First-principles data

crystal & symmetry & experiment & theory & mass enhancement from frontier-band DMFT & linear specific heat coefficient γ per mole of formula units from dynamical mean-field theory applied to the frontier bands [mJ/(mol K²)] & paramagnetic gap from DMFT on the frontier bands [eV] & long-lived local moment along one axis from paramagnetic DMFT on the frontier bands [Bohr magnetons] \\
\hline
3R-NbSe2 & No. 160 & NbSe2 (2H, P63/mmc): Sommerfeld coefficient = 18.51 mJ/(mol K²); NbSe2 (P63/mmc): band gap = 0 eV (a metal, no gap) & r2SCAN+DMFT on the frontier bands at 600 K, paramagnetic & 1.2 & 7.6 & 0.0 & 0.3 \\